We ran PBEsol on BaPbBr (R-3m, rhombohedral) and found that its average volume per atom is 36.5 Å^3/atom. We ran r2SCAN+U on BaYVO4 (Pnma, orthorhombic) and found that its average volume per atom is 13.7 Å^3/atom. We ran r2SCAN+rVV10 on CsYCdSe3 (Cmcm, orthorhombic) and found that its average volume per atom is 31.1 Å^3/atom. Experimentally, CsYCdSe3 (Cmcm) has a volume of 30.91 Å³/atom (153 K, diffraction). We ran r2SCAN on Zr3NbC2N2 (R-3m, rhombohedral) and found that its average volume per atom is 12.1 Å^3/atom.